HSE06 run on MgAl2S2Se2 (space group P1) finished: average volume per atom = 23.9 A^3/atom
PET-MAD-S 1.6 (machine-learned potential) run on Hf2WAg (space group P4/mmm) finished: average volume per atom = 19.0 A^3/atom
r2SCAN run on Zr2CoRu (space group P4/mmm) finished: average volume per atom = 16.9 A^3/atom
r2SCAN run on SrRhO3 (space group Pnma) finished: average volume per atom = 12.1 A^3/atom
r2SCAN run on LaMgAl11O19 (space group P63mc) finished: average volume per atom = 9.3 A^3/atom
r²SCAN+rVV10 run on (H3O)NO3 (space group R3) finished: average volume per atom = 8.8 A^3/atom [experimental value: (H3O)NO3 (Pna21): volume 9.20 Å³/atom (diffraction)]
HSE12 run on BaCuGe3 (space group I4mm) finished: average volume per atom = 21.2 A^3/atom
r²SCAN+rVV10 run on La6As4P (space group Cmcm) finished: average volume per atom = 30.0 A^3/atom